According to HSE06 with spin–orbit coupling, electrons in cadmium silicon diphosphide in I4̄2d has an absolute Seebeck coefficient S(T = 900 K) at doping level N = 1e+18 cm⁻³ of -545 uV/K, an absolute Seebeck coefficient S(T = 900 K) at doping level N = 1e+19 cm⁻³ of -352 uV/K, an absolute Seebeck coefficient S(T = 900 K) at doping level N = 1e+20 cm⁻³ of -192 uV/K and an absolute Seebeck coefficient S(T = 900 K) at doping level N = 1e+21 cm⁻³ of -93 uV/K.
According to r²SCAN, BiMn₂Se₄ in Cmcm has a 6s-projected electron count per Bi site in the occupied bands of 2.0, a mean energy of the filled bismuth 6s states measured from the Fermi level of -10.87 eV, a 6p-projected electron count per Bi site in the occupied bands of 2.3, a 3d-projected electron count per Mn site in the occupied bands of 5.3, a mean energy of the filled manganese 3d states measured from the Fermi level of -3.56 eV and a 4p-projected electron count per Se site in the occupied bands of 4.8.
According to GGA-PBEsol, CdInNO in Pmc2₁ has a lowest optical-branch frequency at the BZ center (negative for an imaginary mode) of 56.53 cm⁻¹.
At the r²SCAN level, CuZn2(AsO4)2 in P-1 shows a stiffness coefficient c44 of 44.0 GPa, a stiffness coefficient c55 of 34.7 GPa, a stiffness coefficient c66 of 56.2 GPa, a stiffness coefficient c14 of -12.8 GPa, a stiffness coefficient c15 of 31.5 GPa and a stiffness coefficient c16 of -3.8 GPa.
At the r2SCAN+U level, CoMgO₄Si in Pnma (at 600 K) shows a lattice thermal conductivity along the a axis of 2.4 W/(m·K), a lattice thermal conductivity along [010] of 4.1 W/(m·K) and a κL along c of 4.4 W/(m·K).
According to HSE, B11 TiAu in P4/nmm (+0.8% uniaxial strain along [001]) has a calculated Eg of 0.00 eV.
At the r2SCAN+U+rVV10 level, RbCaMnBr5 in C2/c shows a shortest Mn–Br bond length of 2.51 Å, a shortest Ca–Br bond length of 2.77 Å and a shortest Rb–Br bond length of 3.33 Å.
At the r²SCAN level, Se₃UV in Pnma shows a principal component of the electric field gradient at the vanadium site of 1.57 ×10²¹ V/m², an EFG asymmetry parameter η at the V site of 0.81, an abs(CQ) for V of 1.97 MHz and a highest-frequency V NQR line of 0.393 MHz.
According to AM05, face-centered cubic gold has an atomic volume of 17.0 Å³ per atom. Measurements on it find a volume of 16.96 Å³/atom (diffraction).
According to r²SCAN, the (0 0 1) face of AuS₅Y₆ in C2/m (outermost layer a half-occupied layer of AuS₂, subsurface 3 Y) has a work function of 4.04 eV.
At the r²SCAN level, YMg2Au2Ga2 in R-3m shows a stiffness coefficient c11 of 161 GPa, a stiffness coefficient c12 of 69.3 GPa, a stiffness coefficient c13 of 62.5 GPa, a stiffness coefficient c33 of 75.1 GPa, a stiffness coefficient c44 of 39.6 GPa and a stiffness coefficient c14 of -6.9 GPa.
According to r²SCAN, AuSrZn in Pnma has a stiffness coefficient c11 of 39.4 GPa, a stiffness coefficient c12 of 42.9 GPa, a stiffness coefficient c13 of 34.3 GPa, a stiffness coefficient c22 of 85.9 GPa, a stiffness coefficient c23 of 57.5 GPa and a stiffness coefficient c33 of 70.8 GPa.
According to r2SCAN+rVV10, Cl₆LiOs in C2/m has a magnetic moment of 0.00 Bohr magnetons per atom.
According to r²SCAN, the 121Sb Mössbauer spectrum of BiSb₅Sc₈ in I4̄ has an average isomer shift relative to InSb of 1.61 mm/s.
According to r²SCAN, BaPt in P6₃/mmc (remark: metallic, and in good metals electrons carry most of the heat) has an electronic thermal conductivity κe at room temperature estimated using the Wiedemann-Franz law of 26 W/(m·K), a Pugh ratio (K/G) of 2.89, a longitudinal wave velocity of 2.97 km/s, a shear wave velocity of 1.45 km/s, an average sound velocity of 1.63 km/s, a ΘD of 155 K and a minimum lattice thermal conductivity of 0.33 W/(m·K).
At the HSE level, the (1 0 0) face of AlCuPd₂ in I4/mmm (10.0 Å film) shows a calculated Eg of 0.00 eV.